Simulation summary

CeIn2Pt2 (P2_1/m) by r2SCAN+rVV10 (remark: the magnetic order is undecided) -> largest atomic magnetic moment 0.90 μB, magnetization 0.00 T, absolute value of the spin polarization at E_F 0.00 %, magnetic energy difference ΔE = E_other − E_FM (lowest-energy other order) -4 meV per magnetic atom
Fe9Sc2Th (R-3m) by r²SCAN -> largest atomic magnetic moment 2.61 μB, magnetization 1.21 T, absolute value of the spin polarization at E_F 43 %, magnetic energy difference ΔE = E_other − E_FM (lowest-energy other order) 76 meV per magnetic atom
orthorhombic BFO by r2SCAN+U -> largest atomic magnetic moment 3.95 μB, magnetization 0.00 T, magnetic energy difference ΔE = E_other − E_FM (lowest-energy other order) -197 meV per magnetic atom [experiment: BiFeO3 (rhombohedral R3c): saturation magnetisation 0.0149 T (film, 298 K, weak ferromagnetism, maximum field 30 kOe, substrate contribution subtracted, magnetic hysteresis loop); BiFeO3 (rhombohedrally distorted perovskite, R3c): ordered moment 4.11 μB (single crystal, for Fe)]
CrNb2AsTe3 (P21/m) by r²SCAN (remark: the magnetic order is undecided) -> largest atomic magnetic moment 2.97 μB, magnetization 0.20 T, absolute value of the spin polarization at E_F 29 %, magnetic energy difference ΔE = E_other − E_FM (lowest-energy other order) 3 meV per magnetic atom
O7Tc2Y2 (Fd-3m) by HSE06 -> largest atomic magnetic moment 1.75 μB, magnetization 0.00 T, magnetic energy difference ΔE = E_other − E_FM (lowest-energy other order) -32 meV per magnetic atom
Li2NbO3 (R-3c) by r²SCAN -> largest atomic magnetic moment 0.52 μB, magnetization 0.21 T, absolute value of the spin polarization at E_F 100 %, magnetic energy difference ΔE = E_other − E_FM (lowest-energy other order) 36 meV per magnetic atom
O4TcTi (P-42_1m) by r2SCAN+U -> largest atomic magnetic moment 1.61 μB, magnetization 0.00 T, magnetic energy difference ΔE = E_other − E_FM (lowest-energy other order) -166 meV per magnetic atom
Co2Ge2U (I4/mmm) by r²SCAN -> largest atomic magnetic moment 2.30 μB, magnetization 0.04 T, absolute value of the spin polarization at E_F 11 %, magnetic energy difference ΔE = E_other − E_FM (lowest-energy other order) -70 meV per magnetic atom
B6Ni21Sc2 (Fm-3m) by r²SCAN -> largest atomic magnetic moment 0.42 μB, magnetization 0.04 T, absolute value of the spin polarization at E_F 13 %, magnetic energy difference ΔE = E_other − E_FM (lowest-energy other order) 5 meV per magnetic atom
Al8B16Bi7O48W (C2) by r²SCAN (remark: the magnetic order is undecided) -> largest atomic magnetic moment 1.17 μB, magnetization 0.03 T, magnetic energy difference ΔE = E_other − E_FM (lowest-energy other order) 0.0 meV per magnetic atom
Al3Fe3Nb2 (R-3m) by r²SCAN -> largest atomic magnetic moment 2.39 μB, magnetization 0.00 T, absolute value of the spin polarization at E_F 0.00 %, magnetic energy difference ΔE = E_other − E_FM (lowest-energy other order) -51 meV per magnetic atom
NbO5U (P2_1/c) by r²SCAN -> largest atomic magnetic moment 0.83 μB, magnetization 0.00 T, magnetic energy difference ΔE = E_other − E_FM (lowest-energy other order) -2.3 meV per magnetic atom
Fe7Ta6 (R-3m) by r²SCAN -> largest atomic magnetic moment 2.60 μB, magnetization 0.00 T, absolute value of the spin polarization at E_F 0.00 %, magnetic energy difference ΔE = E_other − E_FM (lowest-energy other order) -16 meV per magnetic atom
Ta3Cu (Pm-3n) by r²SCAN -> largest atomic magnetic moment 0.09 μB, magnetization 0.10 T, absolute value of the spin polarization at E_F 15 %
double perovskite ErMoO6Sr2 by r2SCAN+rVV10 (remark: 4f moments left out; the magnetic order is undecided) -> largest atomic magnetic moment 0.51 μB, magnetization 0.09 T, magnetic energy difference ΔE = E_other − E_FM (lowest-energy other order) 2 meV per magnetic atom
C3Cr4Nb2 (P4mm) by r²SCAN -> largest atomic magnetic moment 2.41 μB, magnetization 0.00 T, absolute value of the spin polarization at E_F 0.00 %
TaFeB3 (Cmcm) by r²SCAN -> largest atomic magnetic moment 1.70 μB, magnetization 0.00 T, absolute value of the spin polarization at E_F 0.00 %, magnetic energy difference ΔE = E_other − E_FM (lowest-energy other order) -61 meV per magnetic atom
BNU (Cmcm) by r²SCAN -> largest atomic magnetic moment 1.51 μB, magnetization 0.00 T, absolute value of the spin polarization at E_F 0.00 %, magnetic energy difference ΔE = E_other − E_FM (lowest-energy other order) -46 meV per magnetic atom
CuFeO6Tm2 (P2_1/c) by r2SCAN+U (remark: 4f moments left out) -> largest atomic magnetic moment 3.34 μB, magnetization 0.32 T, magnetic energy difference ΔE = E_other − E_FM (lowest-energy other order) -54 meV per magnetic atom
C2Si2U3 (I4/mmm) by r²SCAN -> largest atomic magnetic moment 2.16 μB, magnetization 0.14 T, absolute value of the spin polarization at E_F 57 %, magnetic energy difference ΔE = E_other − E_FM (lowest-energy other order) -49 meV per magnetic atom
Fe3V (Fm-3m) by r²SCAN -> largest atomic magnetic moment 2.68 μB, magnetization 1.31 T, absolute value of the spin polarization at E_F 26 %
Ba3O8Ti3 (P4/mmm) by r²SCAN (remark: the magnetic order is undecided) -> largest atomic magnetic moment 0.34 μB
Ba2NiOsO6 (P-3m1) by r²SCAN (remark: the magnetic order is undecided) -> largest atomic magnetic moment 1.73 μB, magnetization 0.23 T, absolute value of the spin polarization at E_F 100 %, magnetic energy difference ΔE = E_other − E_FM (lowest-energy other order) -5 meV per magnetic atom [experiment: ordered moment 1.47 μB (for Ni, 5 K, neutron powder diffraction), saturation moment per atom 0.071 μB (powder, 5 K, SQUID isothermal magnetization)]
ZnNi2O3(O2) (C2/m) by r²SCAN (remark: the magnetic order is undecided) -> largest atomic magnetic moment 1.18 μB, magnetization 0.27 T, absolute value of the spin polarization at E_F 100 %, magnetic energy difference ΔE = E_other − E_FM (lowest-energy other order) 4 meV per magnetic atom
Cu3GaO6 (R3) by r²SCAN -> largest atomic magnetic moment 0.97 μB, magnetization 0.25 T, magnetic energy difference ΔE = E_other − E_FM (lowest-energy other order) -78 meV per magnetic atom
Fe5GdSc4 (P4/m) by r²SCAN -> largest atomic magnetic moment 7.52 μB, magnetization 0.03 T, absolute value of the spin polarization at E_F 47 %, magnetic energy difference ΔE = E_other − E_FM (lowest-energy other order) -74 meV per magnetic atom
FeLi2O2 (Immm) by r2SCAN+U -> largest atomic magnetic moment 3.45 μB, magnetization 0.00 T, magnetic energy difference ΔE = E_other − E_FM (lowest-energy other order) -17 meV per magnetic atom
CMn2Nb3 (P4_132) by r²SCAN -> largest atomic magnetic moment 3.61 μB, magnetization 0.00 T, absolute value of the spin polarization at E_F 0.00 %, magnetic energy difference ΔE = E_other − E_FM (lowest-energy other order) -142 meV per magnetic atom
DyMn6Sn6 (P6/mmm) by r²SCAN (remark: 4f moments left out; the magnetic order is undecided) -> largest atomic magnetic moment 3.65 μB, magnetization 0.00 T, absolute value of the spin polarization at E_F 0.00 %, magnetic energy difference ΔE = E_other − E_FM (lowest-energy other order) -1 meV per magnetic atom [experiment: ordered moment 9.97 μB (for Dy, quoted experimental value), saturation moment per atom 0.2385 μB (4.2 K, high-field free-powder magnetisation)]
Zr5AlSn2 (I4/mcm) by r²SCAN (remark: the magnetic order is undecided) -> largest atomic magnetic moment 0.06 μB, magnetization 0.03 T, absolute value of the spin polarization at E_F 26 %, magnetic energy difference ΔE = E_other − E_FM (lowest-energy other order) 0.0 meV per magnetic atom
Y7B (Cmcm) by r²SCAN (remark: the magnetic order is undecided) -> largest atomic magnetic moment 0.41 μB, magnetization 0.21 T, absolute value of the spin polarization at E_F 4 %, magnetic energy difference ΔE = E_other − E_FM (lowest-energy other order) 0.0 meV per magnetic atom
Bi2Cu2O5 (P4_2/m) by r2SCAN+rVV10 -> largest atomic magnetic moment 0.58 μB, magnetization 0.00 T, magnetic energy difference ΔE = E_other − E_FM (lowest-energy other order) -30 meV per magnetic atom